Simulation summary

## lead aluminum chloride Pb2AlCl7 (No. 31)
a learned potential, harmonic, on a structure that the potential relaxed and DFT didn't results
first phononic band gap edge ratio from a machine-learned interatomic potential (upper/lower, 1 when there is no gap): 1.04
EZP (ML potential): 29.4 meV atom⁻¹
vibrational contribution to the entropy at T = 298 K (ML potential): 410 J/(mol K)

## Co2ZrSi2 (I4/mmm), at 15 GPa
PET-OMAD-S (machine-learned potential) results
minimum optical phonon frequency ω_min at the Γ point (imaginary modes negative): 200.1 cm^-1
directionally averaged linear coefficient of thermal expansion (CTE) at 300 K: 5.887 ppm/K
average Grüneisen parameter at 300 K: 1.588
Cp at 300 K: 103.00 J/(mol K)
entropy at 298.15 K: 101.70 J/(mol K)

## Hf-Co-Cu-Sn compound Hf2CoCuSn2 (No. 122), element: Sn
PBEsol, harmonic results
upper bound over lower bound of the lowest phononic bandgap from DFT-PBEsol (taken as 1 without a gap): 1.08
phonon zero-point energy (ZPE) with the PBEsol functional: 29.9 meV atom⁻¹
S_vib (298 K, PBEsol): 202.8 J/(mol K)
average Sn vibrational frequency (PBEsol): 151 cm^-1
average force constant of the Sn atoms from DFT-PBEsol: 174 N/m
single-axis r.m.s. vibration amplitude of tin at 0 K calculated with the PBEsol functional: 0.0326 angstrom

## half-Heusler CoTaSb
PBEsol, quasi-harmonic to first order, at constant pressure results
Cp at 300 K (PBEsol): 75.0 J/(mol K)

## radium yttrium tantalum oxide Ra2YTaO6 (No. 225)
PBEsol, quasi-harmonic to first order, at constant pressure, with the electrons' part, if any results
Cp at 300 K (PBEsol): 212 J/(mol K)

## Ba4SeS3 (No. 221)
PET-OMAD-S (machine-learned potential) results
directionally averaged linear coefficient of thermal expansion (CTE) at 300 K: 14.42 ppm/K
average Grüneisen parameter at 300 K: 1.534
Cp at 300 K: 197.52 J/(mol K)
entropy at 298.15 K: 336.24 J/(mol K)

## A15 Ti3Hg (Pm-3n)
PET-OMAD-S (machine-learned potential) results
minimum optical phonon frequency ω_min at the Γ point (imaginary modes negative): 93.58 cm^-1
directionally averaged linear coefficient of thermal expansion (CTE) at 300 K: 9.998 ppm/K
average Grüneisen parameter at 300 K: 1.600
Cp at 300 K: 95.08 J/(mol K)
entropy at 298.15 K: 126.56 J/(mol K)

## potassium silver telluride KAgTe (No. 129)
r2SCAN+rVV10, quasi-harmonic to first order, at constant pressure, with the electrons' part, if any results
heat capacity at constant pressure at 300 K (r2SCAN): 77.1 J/(mol K)

## B1 CsF
PET-OMAD-S (machine-learned potential) results
directionally averaged linear coefficient of thermal expansion (CTE) at 300 K: 36.70 ppm/K
average Grüneisen parameter at 300 K: 1.812
Cp at 300 K: 51.56 J/(mol K)
entropy at 298.15 K: 94.00 J/(mol K)
experiment: linear thermal expansion coefficient 31.7 10⁻⁶/K (B1, 303 to 348 K), Grüneisen parameter 1.49 (expansion), heat capacity 51.1 J/(mol K) (298 K), standard entropy 92.8 J/(mol K) (298.15 K, evaluated compilation)

## ilmenite-type ZnTiO3 (R-3)
PET-OMAD-S (machine-learned potential) results
minimum optical phonon frequency ω_min at the Γ point (imaginary modes negative): 131.8 cm^-1
directionally averaged linear coefficient of thermal expansion (CTE) at 300 K: 9.912 ppm/K
average Grüneisen parameter at 300 K: 1.690
Cp at 300 K: 98.75 J/(mol K)
entropy at 298.15 K: 95.40 J/(mol K)
experiment: standard entropy 95 J/(mol K) (298 K)

## C11b CuZr2
r2SCAN, harmonic, at constant volume results
isochoric heat capacity at 298 K from r2SCAN harmonic lattice dynamics: 72.0 J/(mol K)

## CaC6 (R-3m)
PBEsol, quasi-harmonic to first order, at constant pressure results
Cp at 300 K (PBEsol): 84.7 J/(mol K)

## LiIO3 (P63)
PBEsol results
minimum optical phonon frequency ω_min at the Γ point (imaginary modes negative): 111.1 cm^-1
directionally averaged linear coefficient of thermal expansion (CTE) at 300 K: 29.06 ppm/K
α⊥c(300 K): 21.67 ppm/K
αc at 300 K: 43.84 ppm/K
average Grüneisen parameter at 300 K: 1.292
Cp at 300 K: 100.40 J/(mol K)
experiment: linear thermal expansion coefficient 28 10⁻⁶/K (single crystal, along a), linear thermal expansion coefficient 28 10⁻⁶/K (in the basal plane), linear thermal expansion coefficient 48 10⁻⁶/K (single crystal, along c), heat capacity 106 J/(mol K) (hexagonal)

## plutonium manganese hydride PuMnH8 (No. 126)
PET-OMat, harmonic (on a structure that the potential relaxed and DFT didn't) results
first phononic band gap edge ratio from a machine-learned interatomic potential (upper/lower, 1 when there is no gap): 1.48
EZP (ML potential): 166.3 meV atom⁻¹
vibrational contribution to the entropy at T = 298 K (ML potential): 114 J/(mol K)
lattice specific heat Cv at 298 K (harmonic phonons, ML potential): 106 J/(mol K)

## thorium iridium beryllium boride ThIr2BeB (No. 107), element: Ir
PBEsol, harmonic results
upper bound over lower bound of the lowest phononic bandgap from DFT-PBEsol (taken as 1 without a gap): 1.76
phonon zero-point energy (ZPE) with the PBEsol functional: 49.1 meV atom⁻¹
S_vib (298 K, PBEsol): 137.5 J/(mol K)
average Ir vibrational frequency (PBEsol): 141 cm^-1
average force constant of the Ir atoms from DFT-PBEsol: 267 N/m
single-axis r.m.s. vibration amplitude of iridium at 0 K calculated with the PBEsol functional: 0.0267 angstrom

## Li-Tl-Pb compound Li2TlPb (No. 225)
PET-MAD, harmonic, on a structure that the potential relaxed and DFT didn't results
first phononic band gap edge ratio from a machine-learned interatomic potential (upper/lower, 1 when there is no gap): 3.54
EZP (ML potential): 28.0 meV atom⁻¹
vibrational contribution to the entropy at T = 298 K (ML potential): 170.8 J/(mol K)

## Al3Ba3SiGe2H3 (No. 146)
PBEsol results
mean high-frequency relative permittivity: 15.27
directionally averaged linear coefficient of thermal expansion (CTE) at 300 K: 12.20 ppm/K
average Grüneisen parameter at 300 K: 1.170
Cp at 300 K: 227.4 J/(mol K)
entropy at 298.15 K: 312.7 J/(mol K)
n∞ (orientational average): 3.907

## ThN2H2 (P21/m)
r2SCAN+rVV10, harmonic, at constant volume results
isochoric heat capacity at 298 K from r2SCAN harmonic lattice dynamics: 78.5 J/(mol K)

## Ir-Cu-Al compound Ir2CuAl (No. 123)
PBEsol results
minimum optical phonon frequency ω_min at the Γ point (imaginary modes negative): 73.25 cm^-1
directionally averaged linear coefficient of thermal expansion (CTE) at 300 K: 8.205 ppm/K
average Grüneisen parameter at 300 K: 2.130
Cp at 300 K: 95.12 J/(mol K)
entropy at 298.15 K: 125.20 J/(mol K)

## Rb-Zn-Sn compound Rb2ZnSn (No. 63)
self-consistent phonons (a learned potential corrected by r2SCAN, on DFT's structure as the potential relaxed it when warm) results
lowest temperature of dynamical stability from SCPH with an r2SCAN-corrected MLIP: 0.0 K
lowest static phonon frequency among unit-cell-doubling modes at 300 K from SCPH using an r²SCAN-corrected interatomic potential: 22 cm^-1
lowest static optical phonon frequency at Γ (SCPH, r²SCAN-corrected potential, 300 K): 35 cm^-1
static frequency of the softest supercell mode at 300 K from SCPH with an r2SCAN-corrected MLIP: 14 cm^-1
vibrational entropy at 300 K from SCPH with an r2SCAN-corrected machine-learning potential: 213.6 J/(mol K)
vibrational free energy F_vib at T = 300 K (SCPH, r²SCAN-corrected ML potential): -87.4 meV atom⁻¹

## tin lead telluride SnPbTe2 (No. 123)
PBEsol results
directionally averaged linear coefficient of thermal expansion (CTE) at 300 K: 21.26 ppm/K
average Grüneisen parameter at 300 K: 2.397
Cp at 300 K: 103.12 J/(mol K)
entropy at 298.15 K: 210.80 J/(mol K)

## thortveitite-type Y2Si2O7
PBEsol results
minimum optical phonon frequency ω_min at the Γ point (imaginary modes negative): 111.5 cm^-1
average Grüneisen parameter at 300 K: 0.206
Cp at 300 K: 190.4 J/(mol K)
entropy at 298.15 K: 186.9 J/(mol K)

## hexagonal NbB2
PET-OMAD-S (machine-learned potential) results
minimum optical phonon frequency ω_min at the Γ point (imaginary modes negative): 402.6 cm^-1
directionally averaged linear coefficient of thermal expansion (CTE) at 300 K: 8.094 ppm/K
α⊥c(300 K): -4.020 ppm/K
αc at 300 K: 32.32 ppm/K
average Grüneisen parameter at 300 K: 2.009
Cp at 300 K: 50.61 J/(mol K)
experiment: linear thermal expansion coefficient 8 10⁻⁶/K, linear thermal expansion coefficient 5.51 10⁻⁶/K (polycrystal, in the basal plane, 298 to 1023 K, high-temperature X-ray diffraction), linear thermal expansion coefficient 8.5 10⁻⁶/K (powder, along c, 300 K, high-temperature X-ray diffraction), heat capacity 49.41 J/(mol K) (298.16 K, drop calorimetry)

## BaSb2O4 (No. 20)
a learned potential, harmonic, on a structure that the potential relaxed and DFT didn't results
first phononic band gap edge ratio from a machine-learned interatomic potential (upper/lower, 1 when there is no gap): 1.11
EZP (ML potential): 53.2 meV atom⁻¹
vibrational contribution to the entropy at T = 298 K (ML potential): 187.6 J/(mol K)

## 2H-CuInO2 (P63/mmc)
PBEsol results
entropy at 298.15 K: 98.72 J/(mol K)

## yttrium nickel hydride YNiH4 (No. 63), element: Ni
r2SCAN, harmonic results
upper bound over lower bound of the lowest forbidden phonon frequency range (DFT-r2SCAN, 1 if there is none): 1.75
phonon zero-point energy computed with the r2SCAN functional: 136.7 meV atom⁻¹
S_vib(298 K, r2SCAN): 78.0 J/(mol K)
average vibrational frequency of Ni (r2SCAN): 173 cm^-1
⟨F⟩_Ni (r²SCAN): 163 N/m
RMS displacement of Ni along one axis at 0 K (r2SCAN): 0.0453 angstrom

## sodium indium telluride NaInTe (No. 63)
r2SCAN+rVV10, harmonic results
S_vib(298 K, r2SCAN): 138.3 J/(mol K)
r2SCAN frequency of the softest cell-doubling mode (imaginary shown as negative): 18 cm^-1
highest Γ-point phonon frequency without LO-TO splitting (r2SCAN): 203 cm^-1
centre of gravity of the r²SCAN vibrational density of states: 103 cm^-1
phonon zero-point energy computed with the r2SCAN functional: 19.1 meV atom⁻¹
upper bound over lower bound of the lowest forbidden phonon frequency range (DFT-r2SCAN, 1 if there is none): 1

## Ru-Cu-Al compound RuCu2Al (No. 216)
PBEsol results
minimum optical phonon frequency ω_min at the Γ point (imaginary modes negative): 176.3 cm^-1
directionally averaged linear coefficient of thermal expansion (CTE) at 300 K: 10.44 ppm/K
average Grüneisen parameter at 300 K: 1.944
Cp at 300 K: 94.28 J/(mol K)
entropy at 298.15 K: 118.92 J/(mol K)

## potassium gold sulfide KAu3S2 (No. 164), element: K
a learned potential, harmonic, on a structure that the potential relaxed and DFT didn't results
first phononic band gap edge ratio from a machine-learned interatomic potential (upper/lower, 1 when there is no gap): 2.3
EZP (ML potential): 26.5 meV atom⁻¹
vibrational contribution to the entropy at T = 298 K (ML potential): 268.2 J/(mol K)
average vibrational frequency of K from a machine-learning potential: 73 cm^-1
rms displacement of K along one axis at 298 K from a machine-learned potential: 0.207 angstrom

## L10 ZnNi, element: Zn
PET-OMAD, harmonic (on a structure that the potential relaxed and DFT didn't) results
first phononic band gap edge ratio from a machine-learned interatomic potential (upper/lower, 1 when there is no gap): 1
EZP (ML potential): 34.4 meV atom⁻¹
vibrational contribution to the entropy at T = 298 K (ML potential): 59.8 J/(mol K)
lattice specific heat Cv at 298 K (harmonic phonons, ML potential): 46.4 J/(mol K)
average vibrational frequency of Zn from a machine-learning potential: 181 cm^-1
rms displacement of Zn along one axis at 298 K from a machine-learned potential: 0.073 angstrom

## barium hafnium nitride BaHfN2 (No. 129)
PBEsol, quasi-harmonic to first order, at constant pressure, with the electrons' part, if any results
Cp at 300 K (PBEsol): 82.8 J/(mol K)

## α-alane (AlH3), at 3 GPa
PBEsol results
entropy at 298.15 K: 29.772 J/(mol K)
experiment: AlH3 (R-3c) at ambient pressure: standard entropy 30 J/(mol K) (298.15 K, evaluated compilation)